Calculated properties

r2SCAN predicts that YPdSn (P-62m) has an imaginary part of the interband dielectric function at 3 eV of 17 and an imaginary part of the interband dielectric function at 5 eV of 7.2. r2SCAN predicts that orthorhombic B3 Cr1 V1 (Cmcm, #63) has a modulus of the chromium nuclear quadrupole coupling e²Qq/h of 6.79 MHz and a highest ν_NQR(Cr) of 3.59 MHz. r²SCAN+rVV10 gives monoclinic As1 B1 Cl5 Ge1 H3 Si1 (P2₁/m, #11) (external pressure of 1 GPa) (remark: doubtful) a harmonic average of the effective mass of holes over crystal directions of 1.620 m_0. r2SCAN gives trigonal Ag3 Cu14 K1 (P3̄m1, #164) a volumetric mass density of 6.98 g cm⁻³, a formation energy ΔEcp relative to the most competing phases of 58 meV/atom, a cohesive energy per atom of 3.50 eV atom⁻¹ and an electronic density of states at the Fermi level N(EF) of 0.30 per eV per atom. HSE06 gives antisite tungsten on the selenium sublattice in 2H-tungsten(IV) selenide (P6₃/mmc, #194) a no-phonon line energy for electron trapping by the defect in charge state +1 of 0.86 eV, a reorganization energy for electron capture by the q = +1 defect of 0.09 eV, a mean phonon energy Eph for capture of an electron by the +1 charge state of 19 meV, a Huang–Rhys factor (lower bound) for electron capture in the +1 charge state of 4.7, a classical barrier height Eb for radiationless electron capture at defect charge +1 of 1.64 eV and a peak emission energy Eem for electron capture at charge +1 (if radiative) of 0.77 eV. GW (G0W0 from r²SCAN) gives orthorhombic O3 Pt1 Sr1 (Cmcm, #63) a calculated minimum vertical gap between the valence and conduction bands of 2.80 eV, a QP weight at the VBM of 0.74, a quasiparticle residue at the bottom of the conduction band of 0.76, a calculated Eg (with SOC) of 2.82 eV and a calculated minimum direct band gap with spin-orbit coupling of 2.84 eV. r²SCAN+rVV10 predicts that defect chalcopyrite zinc indium selenide has a shear modulus G of 20 GPa and an E of 51 GPa. r2SCAN predicts that Cs2S2O3·H2O (C2/m) has a density-of-states mass of conduction electrons of 5.2 m_0, an effective density of states for electrons at room temperature of 3e+20 cm^-3, an E_CB2 − E_CB1 of 0.32 eV, a hole effective mass mh* of 21 m_0, a hole DOS effective mass of 17 m_0 and an effective density of states for holes at room temperature of 1.7e+21 cm^-3. HSE06 predicts that hexagonal tungsten sulfide selenide (P6̄m2, #187) has a high-frequency dielectric constant of 10.9, a RI of 3.30, a birefringence of 1.298, a below-gap reflectance of 0.286 and an αe of 10.6 Å³ per formula unit. r2SCAN gives orthorhombic Cu1 F5 Na2 (Imm2, #44) a density-of-states mass of conduction electrons of 7.2 m_0, an effective density of states for electrons at room temperature of 4.9e+20 cm^-3, an energy difference from the first conduction band to the next with the same spin of 0.71 eV, a hole effective mass mh* of 18 m_0, a hole DOS effective mass of 13 m_0 and an effective density of states for holes at room temperature of 1.2e+21 cm^-3. PET-OMat-S (machine-learned potential) gives Ba2Ag2CoO2Se2 (I4/mmm) a mean atomic volume of 21 Å³ per atom. Experiment gives it a volume of 19.85 Å³/atom (298 K, diffraction). r2SCAN predicts that orthorhombic Gd1 In2 Ni1 (Cmcm, #63) has a shear modulus G of 40.7 GPa, an E of 106 GPa, a Poisson coefficient of 0.30, a volumetric mass density of 8.86 g cm⁻³, an incompressibility K of 85.1 GPa and a universal anisotropy index A^U of 0.86.